Computed values

orthorhombic magnesium disulfate in P2_12_12_1
functional: r²SCAN
formation energy per atom: -1.8 eV/atom

monoclinic Ru2SiAs in P2_1/m
functional: r²SCAN
formation energy per atom: -0.5 eV/atom

tetragonal Na2SnSeCl2 in P4/nmm
functional: r²SCAN+rVV10
D_calc: 3.53 g/cm^3
cohesive energy: 3.37 eV/atom

cubic perovskite cesium cadmium tribromide
functional: PBE+D3
remark: doubtful
directionally averaged hole effective mass (harmonic mean): 1.167 m_0

orthorhombic NaBa2RhO6 in Imm2
functional: r²SCAN
D_calc: 5.72 g/cm^3
formation energy with respect to competing phases: 46 meV/atom
cohesive energy: 4.57 eV/atom

monoclinic BaMg2Se3 in Cc
functional: GGA-PBEsol
formation energy per atom: -1.4 eV/atom

cubic Sc4Bi3Sb in Pm-3m
functional: GGA-PBEsol
polycrystalline transverse sound velocity: 2.108 km/s
elastic Debye temperature θD: 236.7 K

LiCuAl5 in P4/mmm
functional: r²SCAN
total magnetic moment per atom: 0.0 μB/atom

monoclinic Tl3AsSe2S in Cm
functional: r²SCAN
average distance from Se to the nearest atom: 2.412 angstrom
average distance from S to the nearest atom: 2.241 angstrom

NaBiCl6 in R-3
functional: a fit to the RPA's screening (on r²SCAN's bands)
screening wave vector: 1.18 Å⁻¹

A15 V3Au in Pm-3n
functional: GGA-PBE
D(E) averaged from about 0.2 eV below to about 0.2 eV above EF: 1.815 states/eV per atom

cubic SrTiO3 in Pm-3m, +2.4% uniaxial strain along [111], other dimensions held
functional: PBE+U
calculated energy band gap: 1.9 eV
lab value: unstrained SrTiO3 (Pm-3m): band gap 3.1 eV (powder, diffuse reflectance)

RbKBr2 in P4/mmm
functional: GGA-PBEsol
atomic volume: 38 Å3/atom

full-Heusler LuNi2Sn
functional: LDA
atomic volume: 15 Å3/atom
lab value: volume 15.97 Å³/atom (diffraction)

YGa6 in Pm-3m
functional: GGA-PBE
atomic volume: 30 Å3/atom
lab value: YGa6 (P4/nbm): volume 19.07 Å³/atom (diffraction)

monoclinic RbVMoO6 in Cc
functional: r²SCAN
atomic volume: 14 Å3/atom

tetragonal YZnSi in I-4m2, no spin
functional: r²SCAN
D_calc: 5.16 g/cm^3
cohesive energy: 4.11 eV/atom
total DOS at the Fermi energy: 0.404 per eV per atom

Pb3InS3I in P3m1
functional: r²SCAN+rVV10
total magnetic moment per atom: 0.0 μB/atom

cubic sodium monoxide in Fm-3m, at 15 GPa
functional: GGA-PBEsol
me*: 0.35 m_0

Mg3WO6 in R3
functional: r²SCAN
remark: without LO-TO splitting
highest optical phonon frequency at Γ: 821 1/cm

MgNi3N in Pm-3m
functional: PET-OMat, quasi-harmonic to first order (on a structure that the potential relaxed and DFT didn't)
mean linear thermal expansivity at 300 K calculated with a machine-learned force field (MLFF): 9.4 ppm/K
mean linear thermal expansion coefficient from 300 to 1000 K predicted by a machine-learning potential: 10.8 ppm/K
thermodynamic Grüneisen parameter at 300 K computed with a machine-learned interatomic potential: 1.49
lattice thermal expansion coefficient (1/a)(da/dT) at 300 K with an ML potential: 9.4 ppm/K
b-axis CTE at 300 K (ML potential): 9.4 ppm/K
MLIP-predicted c-axis CTE at 300 K: 9.4 ppm/K

coloradoite (mercury(II) telluride), at 8 GPa
functional: GGA-PBEsol
bulk modulus B0: 81 GPa
lab value: HgTe (F-43m) at ambient pressure: bulk modulus 47.59 GPa

Pt in Fm-3m, -1.5% biaxial strain in the (001) plane
functional: SevenNet-l3i5 (machine-learned potential)
strain energy: 4.394 meV/atom
mean in-plane normal stress in the tension-positive convention: -3.112 GPa

BaSn(PO4)2 in C2/m
functional: r²SCAN
D_calc: 4.34 g/cm^3
formation energy with respect to competing phases: -29 meV/atom
cohesive energy: 5.49 eV/atom
lab value: density 4.369 g/cm³ (single crystal, 298 K, X-ray density, single-crystal X-ray diffraction)

rhombohedral yttrium hypocarbide in R-3m, -3% uniaxial strain along [0001]
functional: GGA-PBEsol
lowest zone-centre optic mode frequency (negative when imaginary): 135.4 1/cm
phonon-limited basal-plane resistivity at 300 K: 47.35 μΩ·cm
ρph(300 K) along c: 108.0 μΩ·cm
electron-phonon mass enhancement parameter λ: 0.295
average distance an electron travels between collisions at 300 K: 3.376 nm
lab value: unstrained Y2C (R-3m): resistivity 446 μΩ cm (293 K), resistivity 217 μΩ cm (polycrystal, 300 K)

monoclinic BiO(HCO2) in P2_1/m
functional: HSE
calculated energy band gap: 4.1 eV

orthorhombic tantalum dioxide fluoride in Cmcm
functional: r²SCAN+rVV10
D_calc: 7.74 g/cm^3
formation energy with respect to competing phases: 62 meV/atom
cohesive energy: 6.94 eV/atom

NbOI2 in C2
functional: r²SCAN+rVV10
formation energy per atom: -1.5 eV/atom

CsTlTe3 in Imm2
functional: r²SCAN+rVV10
remark: without LO-TO splitting
highest optical phonon frequency at Γ: 137 1/cm

Ti5Al2B4 in Immm
functional: r²SCAN
atomic volume: 12 Å3/atom

monoclinic ZrTiS6 in Pm
functional: HSE06+D3
formation energy per atom: -1.3 eV/atom

Hg3AsBr3 in P-3m1
functional: HSE06+D3
calculated minimum direct energy gap: 1.56 eV
D_calc: 7.47 g/cm^3
formation energy with respect to competing phases: 29 meV/atom